DFT results

SrCuGaSi2 in I-4m2 was studied in r²SCAN, where its interband ε2 (0.5 eV) equals 55, its interband ε2 (0.75 eV) equals 25, its interband ε2 (1 eV) equals 13, its interband ε2 (1.25 eV) equals 11, its interband ε2 (1.5 eV) equals 14 and its interband ε2 (2 eV) equals 18.
Within r²SCAN, the Ca-Mg-Zn-Ga compound Ca4MgZnGa2 in R-3m is found to have an elastic constant (C11) of 78.7 GPa, an elastic constant (C12) of 22.9 GPa, an elastic constant (C13) of 10.0 GPa, an elastic constant (C33) of 91.4 GPa, an elastic constant (C44) of 22.9 GPa and an elastic constant (C14) of -12.0 GPa.
the Ag-Au-In-Sn compound AgAu2InSn2 in P-4m2 was studied in GGA-PBEsol (remark: without LO-TO splitting), where its highest zone-center phonon frequency equals 153 cm-1.
AlNO2Zn2 in Cmc2_1 was studied in GGA-PBEsol, where its lattice constant a equals 9.476 Å, its lattice constant b equals 5.530 Å, its lattice constant c equals 5.177 Å, its density equals 4.988 g/cm³ and its mean distance to the nearest neighbour equals 1.866 Å.
Within GGA-PBEsol, Cd3Mn2SeTe4 in I-4m2 (lattice parameters set to Cd3Zn2SeTe4 values) is found to have a net magnetic moment of 1.0 μB/atom.
C12H13N5O2S in P-1 was studied in r2SCAN+rVV10, where its energy above hull equals 192 meV/atom, its cohesive energy equals 4.88 eV/atom and its density equals 1.50 g/cm³.
TiZn2Si (titanium zinc silicide) in P4/mmm (-1% biaxial strain parallel to (001)) was studied in SOGGA, where its lowest optical phonon at the zone centre (negative if imaginary) equals 164.7 cm⁻¹.
the Co-Pt-Zn compound CoPt2Zn in Pmmm was studied in r²SCAN, where its mean interband ε2 from 800 to 2500 nm equals 24.
Within r²SCAN, Pt3Se4 in Fd-3m is found to have a reflectance (450 nm) of 47 %, a reflectance (550 nm) of 56 %, a reflectance (633 nm) of 54 % and a reflectance (650 nm) of 56 %.
A Si-site vacancy (VSi) in B2Ca2O7Si in P-42_1m was studied in r2SCAN with HSE06 band edges (remark: further charges may be stable), where its zero phonon line (electron capture at charge -2) equals 3.89 eV, its relaxation energy (electron capture at charge -2) equals 4.22 eV, its mean phonon energy (electron capture at charge -2) equals 80 meV, its lower bound on the Huang Rhys factor (electron capture at charge -2) equals 52.6 and its classical barrier to nonradiative capture (electron capture at charge -2) equals 0.01 eV.
Within r²SCAN, the (111) surface of Mn2FeZnN in P4/mmm is found to have a work function of 4.7 eV.
Within r2SCAN+U, LaYCr2O8 (lanthanum yttrium chromium oxide) in I-4m2 is found to have an other spins edge below the valence band top of 2.18 eV and an other spins edge above the conduction band bottom of 0.74 eV.
Within r²SCAN, the Zr-Pd-In compound ZrPdIn2 in Cmcm is found to have a resistivity times mean free path along worst axis of 24.3 ×10⁻¹⁶ Ω m².
Within HSE, L12-ordered CrPt3 is found to have a density of states within about 0.4 eV of the Fermi level of 0.801 states/eV per atom, a spin polarisation near the Fermi level of 48.42 % and a largest spin moment on one atom of 3.400 μB. When it is measured, the ordered moment is 2.88 μB (for Cr, polarized neutron diffraction).
Within r2SCAN+rVV10, LiTl3O2 (lithium thallium oxide) in C2/m is found to have a field gradient Vzz (Li) of 0.055 ×10²¹ V/m², a field gradient's asymmetry (Li) of 0.73, a quadrupole coupling size (Li) of 0.053 MHz and a highest NQR line (Li) of 0.029 MHz.
Within r2SCAN+rVV10, TbN(100) with a PbSe(100) overlayer is found to have a work of separation of 0.71 J/m², a shortest distance across of 2.44 Å and an interface dipole of 0.82 eV.
Within r²SCAN, the Mn-Ga compound Mn2Ga5 in P4/mbm (temp. 300 K) is found to have a median speed (heat carriers along the worst direction) of 1.7 km/s and a median lifetime (heat carriers along the worst direction) of 6.1 ps.
CuTa2O6 (copper tantalum oxide) in Immm was studied in r2SCAN shifted to the HSE06 gap, where its refractive index at 589 nm (along a) equals 2.37, its refractive index at 589 nm (along b) equals 2.14 and its refractive index at 589 nm (along c) equals 2.15.
rock-salt ErSb was studied in r2SCAN+rVV10 (remark: metallic, and in good metals electrons carry most of the heat), where its bulk over shear modulus equals 1.56, its longitudinal sound speed equals 3.90 km/s, its transverse sound speed equals 2.29 km/s, its mean sound speed equals 2.54 km/s, its Debye temperature equals 247 K and its minimum lattice thermal conductivity equals 0.51 W/(m K). Experiment gives it a mean speed of sound of 2.4 km/s (rocksalt, ceramic, 300 K, pulse-echo ultrasound) and a Debye temperature of 237 K.
Ti5S4 (titanium sulfide) in I4/m was studied in r²SCAN, where its resistivity times mean free path along worst axis equals 21.1 ×10⁻¹⁶ Ω m².
Hf0.41Al0.39Si0.2O0.81N0.66 glass was studied in r2SCAN+rVV10 (remark: a learned potential made the glass), where its Cahill-Pohl minimum thermal conductivity at 300 K equals 1.1 W/(m K), its Cahill-Pohl minimum thermal conductivity at high temperature equals 1.3 W/(m K), its longitudinal speed of sound equals 5.97 km/s and its transverse speed of sound equals 3.22 km/s.
Sb on Ge's site in Cd2GeSiP4 in I-4 (in the growth that favours it most) was studied in r2SCAN with HSE06 band edges, where its formation energy with Fermi level at valence band top (charge +1) equals 0.19 eV, its formation energy with Fermi level at valence band top (charge 0) equals 1.71 eV and its formation energy with Fermi level at valence band top (charge -1) equals 3.40 eV.
Within HSE, Si at the Y position (SiY) in C-type O3Y2 (remark: shallow levels aren't counted) is found to have a highest stable charge of 2 e.
W5B21 (tungsten boride) in P6_3/m was studied in LDA (remark: in the model cell's axes, which needn't be the real crystal's), where its elastic constant C11 equals 649 GPa, its elastic constant C12 equals 121 GPa, its elastic constant C13 equals 161 GPa, its elastic constant C33 equals 573 GPa, its elastic constant C44 equals 279 GPa and its elastic constant C66 equals 264 GPa.
The Mg 2p core level of Mg2VO3 (magnesium vanadium oxide) in P-3m1 (reference: magnesium, in space group 194) was studied in r²SCAN, where its binding energy from the valence band top equals 51.25 eV, its binding energy shift equals 1.75 eV, its initial state part of the shift equals -0.33 eV and its screening part of the shift equals 2.08 eV.
HfNbO4 (hafnium niobium oxide) in Cmmm was studied in r²SCAN, where its computed band gap equals 0.3 eV.
the Ba-Ag-In compound BaAgIn4 in Cmcm was studied in r²SCAN, where its plasma frequency equals 4.20 eV, its rms Fermi velocity equals 7.49 ×10⁵ m/s, its resistivity times mean free path equals 22.8 ×10⁻¹⁶ Ω m², its lowest plasma frequency equals 3.82 eV, its highest plasma frequency equals 4.78 eV and its resistivity times mean free path along best axis equals 18.4 ×10⁻¹⁶ Ω m².
Within optPBE-vdW, GeSe6Sn2 in R-3 is found to have a formation energy of -0.3 eV/atom.
WS3 (tungsten sulfide) in P6/mmm was studied in r2SCAN+SOC, where its density of states within about 0.4 eV of the Fermi level equals 0.476 states/eV per atom.
Ba3Mg2Cu2Sb4 in P-3m1 was studied in r2SCAN+rVV10, where its bulk modulus equals 46 GPa.
the Y-Ta-Pt compound YTaPt6 in P4/mmm was studied in r²SCAN, where its field gradient Vzz (Y) equals 1.48 ×10²¹ V/m², its field gradient's asymmetry (Y) equals 0.00, its field gradient Vzz (Ta) equals -3.87 ×10²¹ V/m², its field gradient's asymmetry (Ta) equals 0.00, its quadrupole coupling size (Ta) equals 297 MHz and its highest NQR line (Ta) equals 63.6 MHz.
Within r²SCAN, a neutral Ag-site vacancy (VAg) in Zr4AgC3 (zirconium silver carbide) in P6_3/mmc (Ag-rich) is found to have a formation energy of 1.0 eV.